When Hf substituting for Y (next to 12 Si) in Y2PtSi3 [P6/mmm] (1 in 8) is calculated with DFT (r2SCAN), the cell parameter a is 8.072 Å, the unit-cell parameter c is 4.056 Å, the average of the 12 shortest interatomic distances from the doping site is 3.049 Å and the volume change per atom is -2.114 %.

When Cs2W3O9(TeO3) [P63] is calculated with PBE+D3, the cell parameter a is 7.382 Å and the unit-cell parameter c is 12.507 Å. When it is measured, a = 7.328, c = 12.408 Å (296 K, diffraction).